Formula & Symmetry & System & Theory & Result & experiment \\
\hline
Br2 Cd1 Cl2 Rb2 & No. 139 & - & WC & single-crystal elastic constant C33 32.17 GPa; single-crystal elastic constant C44 2.92 GPa; isotropic Poisson ratio (VRH) 0.333; longitudinal sound speed in the polycrystalline material 2.701 km/s; polycrystalline transverse sound velocity 1.351 km/s; Debye temperature derived from elastic moduli 140.5 K & - \\
Hf3 Sn2 & No. 127 & - & r2SCAN & single-crystal elastic constant C33 162.3 GPa; single-crystal elastic constant C44 85.47 GPa; isotropic Poisson ratio (VRH) 0.264; longitudinal sound speed in the polycrystalline material 4.250 km/s; polycrystalline transverse sound velocity 2.408 km/s; Debye temperature derived from elastic moduli 284.5 K & - \\
B1 rubidium bromide & - & - & optB86b-vdW & single-crystal elastic constant C33 38.5 GPa; single-crystal elastic constant C44 3.5 GPa; single-crystal elastic constant C66 3.5 GPa & C44 3.84 GPa (NaCl type, single crystal, 298 K, adiabatic) \\
Fe1 P1 Pt1 & No. 129 & - & HSE06 & single-crystal elastic constant C33 424.4 GPa; single-crystal elastic constant C44 40.69 GPa; isotropic Poisson ratio (VRH) 0.354; longitudinal sound speed in the polycrystalline material 4.986 km/s; polycrystalline transverse sound velocity 2.367 km/s; Debye temperature derived from elastic moduli 342.1 K & - \\
B2 MgAg & No. 221 & - & rVV10 & single-crystal elastic constant C33 83.0 GPa; single-crystal elastic constant C44 45.7 GPa; single-crystal elastic constant C66 45.7 GPa & C44 47.5 GPa (at 300 K, by ultrasonic pulse-echo, on a single crystal) \\
YCu4Al2 & I4/mmm & - & PBEsol & single-crystal elastic constant C33 240.2 GPa; single-crystal elastic constant C44 50.61 GPa; isotropic Poisson ratio (VRH) 0.295; longitudinal sound speed in the polycrystalline material 5.512 km/s; polycrystalline transverse sound velocity 2.973 km/s; Debye temperature derived from elastic moduli 405.1 K & - \\
Al3 S1 Se2 & No. 156 & constrained to the Ga3Se2S lattice & r2SCAN+D3(BJ) & single-crystal elastic constant C33 46.56 GPa; single-crystal elastic constant C44 12.35 GPa; isotropic Poisson ratio (VRH) 0.250 & - \\
B1 lead selenide & - & - & BEEF-vdW & single-crystal elastic constant C33 108 GPa; single-crystal elastic constant C44 16.7 GPa; single-crystal elastic constant C66 16.7 GPa & C44 15.9 GPa (300 K) \\
Lu3 N2 Sn2 Ti1 & No. 156 & - & r2SCAN & single-crystal elastic constant C33 237.0 GPa; single-crystal elastic constant C44 77.14 GPa; isotropic Poisson ratio (VRH) 0.237; longitudinal sound speed in the polycrystalline material 4.721 km/s; polycrystalline transverse sound velocity 2.772 km/s; Debye temperature derived from elastic moduli 350.9 K & - \\
C15 NbCr2 & Fd-3m & - & PBE & single-crystal elastic constant C33 303 GPa; single-crystal elastic constant C44 69.3 GPa; single-crystal elastic constant C66 69.3 GPa & - \\
BGO (bismuth germanate) & - & - & HSEsol & single-crystal elastic constant C33 124 GPa; single-crystal elastic constant C44 46.0 GPa; single-crystal elastic constant C66 46.0 GPa & C44 43.6 GPa (single crystal, 298 K) \\
Ge4 Nb1 V4 Zr3 & No. 107 & - & PBEsol & single-crystal elastic constant C33 332.8 GPa; single-crystal elastic constant C44 95.94 GPa; isotropic Poisson ratio (VRH) 0.307; longitudinal sound speed in the polycrystalline material 6.027 km/s; polycrystalline transverse sound velocity 3.178 km/s; Debye temperature derived from elastic moduli 419.4 K & - \\
ZnSO4·7H2O & P212121 & - & PBE+D3 & single-crystal elastic constant C33 37.7 GPa; single-crystal elastic constant C44 12.6 GPa; single-crystal elastic constant C66 19.2 GPa & - \\
C15 ZrCr2 & No. 227 & - & revTPSS & single-crystal elastic constant C33 267 GPa; single-crystal elastic constant C44 62.6 GPa; single-crystal elastic constant C66 62.6 GPa & - \\
PtNi2Si & I4/mcm & - & PBEsol & single-crystal elastic constant C33 375.7 GPa; single-crystal elastic constant C44 103.0 GPa; isotropic Poisson ratio (VRH) 0.329; longitudinal sound speed in the polycrystalline material 5.500 km/s; polycrystalline transverse sound velocity 2.779 km/s; Debye temperature derived from elastic moduli 406.8 K & - \\
wolframite-type MgWO4 & P2/c & - & vdW-DF3-opt2 & single-crystal elastic constant C33 281 GPa; single-crystal elastic constant C44 76.2 GPa; single-crystal elastic constant C66 46.2 GPa & - \\